Crystal, Space group, Case, Method, Remark, Result, lab value
Fe₂CoNi, "P4/mmm, #123", using the Fe₂NiPt cell parameters, PBEsol, -, elastic modulus C12 107.0 GPa; elastic modulus C13 92.08 GPa; elastic modulus C33 153.3 GPa; elastic modulus C44 76.49 GPa; maximum local spin moment 2.676 μB; VRH Poisson's ratio 0.311, -
La₂ZrPt₃Ge₄, "P-4m2, #115", -, r2SCAN, -, "ε″ (interband, 0.5 eV) 38; ε″ (interband, 0.75 eV) 26; ε″ (interband, 1 eV) 25; ε″ (interband, 1.25 eV) 22; ε″ (interband, 1.5 eV) 20; ε″ (interband, 2 eV) 19", -
Na2CoSe2, Ibam, -, r²SCAN and HSE06, -, static dielectric constant ε_0 9.5, -
VNi₇, "P-6m2, #187", -, MACE-MPA-0 (machine-learned potential), -, elastic modulus C44 71.46 GPa; VRH Poisson's ratio 0.320; polycrystalline P-wave velocity 6.154 km/s; v_t (polycrystal) 3.168 km/s; Debye temperature Θ_D from the average sound velocity 474.1 K, -
Ca2Zn4GaGe3, P-4m2, -, r2SCAN, -, real part of the relative permittivity at 633 nm 8.0; ε″(633 nm) 21, -
Y₂CoCuC, "P4/mmm, #123", -, r2SCAN, -, n(C 2p) per atom summed over filled states 3.4; centre of gravity of the occupied C 2p states with respect to the Fermi energy -3.53 eV, -
Ba₄N₂HI, "R-3m, #166", -, PBEsol, without LO-TO splitting, maximum zone-center phonon frequency (no LO-TO splitting) 705 1/cm, -
iron orthoniobate (FeNbO₄), "C2/m, #12", -, HSE06, -, computed smallest direct gap 3.84 eV; mass per unit volume 4.65 g/cm³; ΔE vs. competing phases -26 meV/atom, "FeNbO4 (alloy, Pbcn): band gap 2.08 eV (photoelectrochemical spectral response)"